| crystal | symmetry | case | lab value | method | remark | result |
|---|---|---|---|---|---|---|
| triclinic C9H12O3 | P-1 | - | - | r²SCAN+rVV10 shifted to the HSE06 gap | - | principal refractive index at 589 nm approximately along b* 1.55; n(589 nm) at 48° from c 1.61; index of refraction at 589 nm along a principal axis tilted 39° from a 1.69 |
| tetragonal Sr8P5F | I-4 | - | - | r²SCAN+rVV10 | - | enthalpy of formation -1.56 eV per atom |
| trigonal Pt3TiS8 | P-3m1 | Va(Ti)^0 defect, simulation box of 48 atoms | - | r²SCAN+D3(BJ) | - | calculated largest energy gap near the Fermi level 0.626 eV; calculated E_gap (HOMO-LUMO) 0.000 eV |
| rhombohedral CoI3 | R-3 | at 3 GPa | - | rVV10 | - | calculated VBM–CBM gap 0.37 eV |
| tetragonal Sr3BN3 | P4/mmm | - | - | HSE06 + SOC | - | a-axis Seebeck coefficient αa (undoped, T = 900 K) -23 uV/K; undoped c-axis Seebeck coefficient at 900 K -835 uV/K |
| triclinic Hf2ON2 | P1 | - | - | r²SCAN + SOC | - | r²SCAN energy gap with spin-orbit interaction 2.30 eV |
| tetragonal ordered Mg0.4Cd0.6Se | I-4m2 | conduction-band electrons | - | HSE06 + SOC | - | absolute Seebeck coefficient S(T = 300 K) at doping level N = 1e+18 cm⁻³ -261 uV/K; absolute Seebeck coefficient S(T = 300 K) at doping level N = 1e+19 cm⁻³ -98 uV/K; absolute Seebeck coefficient S(T = 300 K) at doping level N = 1e+20 cm⁻³ -26 uV/K |
| orthorhombic InPd2Sr2 | Fdd2 | - | - | r²SCAN | - | real part of the relative permittivity at 633 nm -7.2; imaginary part of the dielectric function at 633 nm 11 |
| trigonal ordered LaNi2In0.5Al0.5 | P-3m1 | - | - | r²SCAN | - | plasma frequency 4.33 eV; rms electron group velocity at EF 4.43 ×10⁵ m/s; electrical resistivity times electron MFP 12.4 ×10⁻¹⁶ Ω m²; minimum plasma energy ħω_p 3.30 eV; largest principal value of ωp 4.76 eV; best-axis ρλ 10.7 ×10⁻¹⁶ Ω m² |
| orthorhombic Th4N2As2SO | C222 | - | - | LAK | - | volume 22.1 A^3/atom |
| NiMgV2O7 | P21/c | chemically disordered alloy | - | r²SCAN+U | - | average sphere-integrated spin moment magnitude per Ni atom 1.69 μ_B |
| trigonal RuAgLiBr6 | P-31c | 99Ru Mössbauer parameters | - | r²SCAN+rVV10 | - | Ru Mössbauer shift δ (w.r.t. Ru metal) -0.55 mm/s; e²qQ for Ru 0.69 mm/s; Vzz(Ru) 8.96 ×10²¹ V/m²; Ru quadrupolar asymmetry parameter ηQ 0.00 |
| hexagonal BeRuTa | P-62m | - | - | r²SCAN | - | N(EF) including spin-orbit coupling 0.19 per eV per atom; atomization energy per atom with SOC 6.36 eV per atom |
| triclinic MgCuAg2Ba2F14 | P-1 | - | - | r²SCAN+U | - | calculated VBM–CBM gap 1.16 eV |
| orthorhombic CoFeMg | Imma | (112) surface plane | - | r²SCAN | - | work function φ 3.86 eV |
| orthorhombic PdAu2Ta | Pmmn | - | - | r²SCAN | - | density 17.04 g/cc; ⟨dNN⟩ 2.763 Å; lattice parameter along the a axis 4.676 Å; lattice parameter b 5.844 Å; cell parameter along the c axis 4.859 Å; ⟨d⟩ from the Au site to its 12 NNs 2.870 Å |
| LaPdGa3 | I4mm | - | - | r²SCAN | - | width of the energy range where the principal components of Re ε differ in sign 0.00 eV; absorptive part ε2 of the interband dielectric function averaged from 800 to 2500 nm 41 |
| tetragonal NiFeScGe2 | I-4m2 | - | - | r²SCAN | - | average Bader volume of Sc 11.8 Å³; average Bader volume of Fe 12.8 Å³; average Bader volume of Ni 13.9 Å³; average Bader volume of Ge 19.0 Å³ |
| Cu2MgMn3O8 | P4332 | - | CuMg0.5Mn1.5O4 (alloy, spinel, Fd-3m): saturation moment per atom 0.489 μB (4.2 K, treated at 900 C in O2, cooled very slowly) | r²SCAN+U | - | net magnetization 0.64 μB/atom |
| ilmenite-type SnZnO3 | - | Va(O) defect | - | r²SCAN with HSE06 band edges | further charges may be stable | E(1+/2+) - E_VBM 2.51 eV; E_CBM - E(1+/2+) 0.85 eV; E(0/1+) - E_VBM 2.54 eV; E_CBM - E(0/1+) 0.81 eV |
| monoclinic Al4Cu2Sc3 | C2/m | - | - | r²SCAN | - | electronic density of states at the Fermi level N(EF) 0.63 per eV per atom |
| trigonal ordered K1.5Na0.5NO3 | P-3m1 | - | - | r²SCAN | - | electron effective mass for density of states calculations 7.1 m₀; effective DOS Nc (T = 300 K) 4.8e+20 per cm³; energy offset of the next same-spin conduction band 1.55 eV; effective mass of a hole (m*h) 13 m₀; hole DOS effective mass 15 m₀; valence band effective density of states Nv at room temperature 1.5e+21 per cm³ |
| triclinic ordered SbTeSe0.75S0.25 | P1 | - | - | HSE06 | doubtful: this method may have relaxed the cell to another structure than the given one | enthalpy of formation -0.14 eV per atom |
| rhombohedral PtBa3LiO6 | R-3c | - | - | r²SCAN | - | barium 5d density of states at the Fermi energy per eV per barium atom 0.088; platinum 5d density of states at the Fermi energy per eV per platinum atom 2.28; oxygen 2p density of states at the Fermi energy per eV per oxygen atom 0.62 |
| orthorhombic W2UK2O10 | Pnma | - | - | r²SCAN | - | energy above the convex hull 0.0 meV atom⁻¹; cohesive energy 6.08 eV per atom; density 6.08 g/cc; formation energy with SOC -2.649 eV per atom |
| orthorhombic ZrHf2CaN4 | Imma | - | - | r²SCAN | - | calculated VBM–CBM gap 0.00 eV |
| CsLiPuTe3 | Cmcm | - | - | r²SCAN+rVV10 | - | 5p orbital population per Cs atom (occupied states) 6.0; mean energy of the filled cesium 5p states measured from the valence band edge -8.08 eV; 6d orbital population per Pu atom (occupied states) 2.5; 5f orbital population per Pu atom (occupied states) 5.2; mean energy of the filled plutonium 5f states measured from the valence band edge -1.35 eV; 5s orbital population per Te atom (occupied states) 1.7 |
| YAlO3 | Pnma | - | YAlO3 (P63/mmc): volume 12.34 Å³/atom (diffraction) | rMS-RPBEl | - | volume 10.4 A^3/atom |
| tetragonal Co3Si | I4/mcm | - | - | PBEsol+DMFT at 600 K with a fixed double counting | - | magnetic-ion character at the poorer band edge in DMFT, set to 0 if gapless or if a wide band determines the gap 0.00 % |
| orthorhombic Tl5Ba6 | Immm | - | - | r²SCAN | - | Js 0.027 T; spin polarization at EF -79 % |
| Zn2Sn2As3N | C2 | - | - | r²SCAN | - | enthalpy of formation -0.13 eV per atom |
| wurtzite GaP | - | - | GaP (F-43m): shear modulus 56.5 GPa, Young's modulus 142 GPa | r²SCAN+rVV10 | - | modulus of elasticity in shear 57 GPa; Young's modulus 141 GPa |